DFT results

cubic KI (space group Fm-3m, cubic) by vdW-DF-cx → longitudinal sound speed c_l 2.50 km s⁻¹, transverse sound velocity 1.41 km s⁻¹, characteristic Debye temperature Θ 125 K [expt.: longitudinal speed of sound 2.62 km/s (at 298 K), transverse speed of sound 1.382 km/s (rock salt, single crystal, 295 K, Hill average of single-crystal constants, ultrasonic pulse), Debye temperature 131 K (NaCl structure, 298 K, from elastic constants)]
antifluorite Mg2Ge (space group Fm-3m) by r2SCAN+rVV10 → longitudinal sound speed c_l 6.27 km s⁻¹, transverse sound velocity 4.00 km s⁻¹, characteristic Debye temperature Θ 471 K [expt.: Debye temperature 488 K]
chalcopyrite CuGaSe2 (space group I-42d) by PBEsol → longitudinal sound speed c_l 4.46 km s⁻¹, transverse sound velocity 2.34 km s⁻¹, characteristic Debye temperature Θ 278 K [expt.: Debye temperature 275 K (chalcopyrite)]
rock-salt LiCl by revPBE+D3 → longitudinal sound speed c_l 5.83 km s⁻¹, transverse sound velocity 3.57 km s⁻¹, characteristic Debye temperature Θ 468 K [expt.: longitudinal speed of sound 5.26 km/s (298 K), transverse speed of sound 3.058 km/s (298 K), Debye temperature 422 K]
hcp Co (space group P6_3/mmc, hexagonal) by BEEF-vdW → longitudinal sound speed c_l 6.09 km s⁻¹, transverse sound velocity 3.32 km s⁻¹, characteristic Debye temperature Θ 492 K [expt.: longitudinal speed of sound 5.73 km/s (298 K), transverse speed of sound 3000 m/s, Debye temperature 445 K (calorimetric, low-temperature limit)]
rock-salt NaI by r2SCAN+D4 → longitudinal sound speed c_l 2.92 km s⁻¹, transverse sound velocity 1.68 km s⁻¹, characteristic Debye temperature Θ 171 K [expt.: longitudinal speed of sound 2.72 km/s (298 K), transverse speed of sound 1.518 km/s (NaCl structure, polycrystal, derived from elastic constants and density, VRH average), Debye temperature 164 K (rocksalt, calorimetric, low-temperature limit)]